r2SCAN+rVV10 with HSE06 band edges run on F-43m InAs(110) covered by Pm-3m Ca3BiN(110) finished: Ev(Ca3BiN) - Ev(InAs) = 0.465 eV, Ec(Ca3BiN) - Ec(InAs) = 0.883 eV
PET-OMAD-S (machine-learned potential) run on Y2GaSb4 (P-4m2, #115) finished: lowest optical phonon frequency at Γ (imaginary shown as negative) = 66.00 cm⁻¹
r2SCAN with HSE06 band edges run on 15R-ZnS (R3m, #160), O substitutional on S, Wyck. 3a, frac. coords. 0 0 0.58, most defect-favoring growth limit finished: formation energy for EF in the middle of the band gap = 0.63 eV
r2SCAN+rVV10 with HSE06 band edges run on CdZnSe2 (I-42d, #122), Li substitutional on Zn, Δμ at the growth limit of lowest defect ΔHf finished: formation energy at the VBM for charge state +1 = 1.28 eV, formation energy at the VBM for charge state 0 = 1.11 eV, formation energy at the VBM for charge state -1 = 1.18 eV
r2SCAN meta-GGA run on Ba3Mg3Pd3ZnCd2 (Cm) finished: enthalpy of formation = -0.45 eV atom⁻¹
r2SCAN+rVV10 run on La7AgBr12 (R-3, #148) finished: total magnetic moment per atom = 0.00 μB per atom
r2SCAN+rVV10 run on Cmcm YSi(010) on I4/mmm VNi3(112) finished: interfacial work of separation = 2.98 J m⁻², minimum distance across the interface d_min = 2.37 Å, contact potential difference = -2.66 eV
r2SCAN+rVV10 run on NaTl3Pa2S6 (C2/m, #12) finished: shortest Pa–S bond length = 2.57 Å, shortest Na–S bond length = 2.85 Å, shortest Tl–S bond length = 3.14 Å
r2SCAN+rVV10 run on Fr5HI4 (I4, #79) finished: average net Bader charge per Fr atom = 0.81 e, average net Bader charge per H atom = -0.77 e, average net Bader charge per I atom = -0.82 e
HSE06 hybrid DFT run on InO glass (atomic ratio In:O = 40:60), C substitutional on O, site average (remark: this method failed its lab check; a learned potential made the glass; only 3 of 6 sites gave a value; often metastable) finished: charge-state transition level (0/1-) referenced to the VBM = 3.26 eV, charge-state transition level (0/1-) under the CBM = -1.18 eV, charge-state transition level (0/2-) referenced to the VBM = 2.87 eV, charge-state transition level (0/2-) under the CBM = -0.80 eV
r2SCAN meta-GGA run on FeAl (P4/mmm) finished: enthalpy of formation = -0.25 eV atom⁻¹; vs observed: FeAl (Pm-3m): formation enthalpy -50 kJ/mol (thermochemical measurement)
HISS run on Ir (R-3m, #166) finished: density of states within about 0.2 eV of the Fermi energy = 0.719 states/eV per atom, average vF = 7.180 10⁵ m/s
DFT-LDA run on HfTaAg (P4/nmm) finished: density of states within about 0.2 eV of the Fermi energy = 0.842 states/eV per atom
HSE06 hybrid DFT run on Cu2Al2Se3S (C2, #5), (20-1) slab, Se termination above Al, from the bulk band edges finished: conduction band minimum below the vacuum level = 3.55 eV
r2SCAN with HSE06 band edges run on orthorhombic BiB3O6, Bi vacancy (remark: further charges may be stable) finished: charge-state transition level (2+/1+) referenced to the VBM = 0.63 eV, charge-state transition level (2+/1+) under the CBM = 4.75 eV, charge-state transition level (2-/3-) referenced to the VBM = 2.04 eV, charge-state transition level (2-/3-) under the CBM = 3.34 eV
PET-OMat-S+D3(BJ) (machine-learned potential) run on Li2Ga2S3Se (C2, #5) finished: Debye temperature from elastic constants = 311.1 K
r2SCAN meta-GGA run on Ag6Au5Sb (C2/m) finished: absorption cross section per unit volume of a small sphere in water from 400 to 700 nm = 24 μm²/μm³, absorption cross section per unit volume of a small sphere in water from 700 to 1350 nm = 2.3 μm²/μm³
r2SCAN meta-GGA run on A15 Nb3Sn (Pm-3n) finished: saturation magnetization = 0.081 T, DOS spin polarization at EF = -19 %
HSE06 + SOC run on CaAg2PdF6 (C2/m), electrons (remark: The electrons are so heavy that they may hop rather than move in bands, which the calculation assumes) finished: thermoelectric power (TEP) at 600 K with doping of 1e+18 per cubic centimetre = -829 uV/K, thermoelectric power (TEP) at 600 K with doping of 1e+19 per cubic centimetre = -631 uV/K, thermoelectric power (TEP) at 600 K with doping of 1e+20 per cubic centimetre = -432 uV/K, thermoelectric power (TEP) at 600 K with doping of 1e+21 per cubic centimetre = -229 uV/K
r2SCAN meta-GGA run on Pr4NS3Cl3 (P6_3mc, #186) finished: powder SHG coefficient = 5.90 pm/V, largest nonlinear optical coefficient d with fundamental and second harmonic polarised in the same direction = 14.4 pm/V, Miller's delta = 0.076 pm/V
r2SCAN+rVV10 run on monoclinic MoTe2, absolute temperature 600 K finished: phonon frequency at which cumulative κ_lat reaches 50% of the total = 44 cm⁻¹, phonon frequency at which cumulative κ_lat reaches 90% of the total = 89 cm⁻¹
r2SCAN shifted to the HSE06 gap run on Fr2GeTe3O12 (R-3m) finished: refractive index for 589 nm light polarised normal to the c axis = 1.97, refractive index nc at 589 nm = 2.01
r2SCAN meta-GGA run on Y4Rh3Ag (P4/mmm, #123) finished: bulk modulus K = 100 GPa
r2SCAN+rVV10 with HSE06 band edges run on In2AlSb3 (I-4m2, #119), Sb on the Al site finished: zero-phonon line for hole capture in charge state 0 = 0.55 eV, lattice reorganization energy λ (h⁺ capture, initial q = 0) = 0.10 eV, mean phonon energy ħω for hole capture at q = 0 = 23 meV, crossing-point barrier for nonradiative multiphonon hole capture by the center in charge state 0 = 0.51 eV, emission maximum assuming radiative hole capture by a center of charge 0 = 0.45 eV, emission linewidth at 300 K for hole capture by the 0 charge state = 0.17 eV
r2SCAN with HSE06 band edges run on Pt–Si(111) interface finished: electron injection barrier = 0.665 eV, hole injection barrier = 0.454 eV; vs observed: Pt on Si: Schottky barrier for electrons 0.9 eV (300 K, n-type, approximate), Schottky barrier for holes 0.25 eV (300 K, p-type)
r2SCAN meta-GGA run on SrCu4In2 (I4/mcm, #140) finished: ε2^inter(0.5 eV) = 89, ε2^inter(0.75 eV) = 39, ε2^inter(1 eV) = 30, ε2^inter(1.25 eV) = 24, ε2^inter(1.5 eV) = 17, ε2^inter(2 eV) = 12
r2SCAN meta-GGA run on MgCdO2 (I-42d, #122) finished: ε∞ (r2SCAN) = 3.88
r2SCAN meta-GGA run on Y3Cu4Zn2 (Amm2, #38) finished: width of the hyperbolic frequency range = 0.00 eV, interband ε2 averaged over 800–2500 nm = 40
r2SCAN+rVV10 with HSE06 band edges run on CdSnAsP (I2_12_12_1, #24), P vacancy, Δμ at the growth limit of lowest defect ΔHf finished: formation energy for EF in the middle of the band gap = 1.51 eV
r2SCAN meta-GGA run on Cs3TeO3F3 (R3, #146) finished: energy above the convex hull = 0.0 meV atom⁻¹, E_coh = 3.69 eV atom⁻¹, density = 4.85 g/cm³, ΔHf (incl. SOC) = -2.136 eV atom⁻¹
DFT-LDA run on Pt3Ni5GeSi3 (Pm, #6) finished: density of states within about 0.4 eV of the Fermi energy = 0.248 states/eV per atom
r2SCAN meta-GGA run on CeYZn2As2O2 (P4mm, #99) finished: saturation magnetization = 0.082 T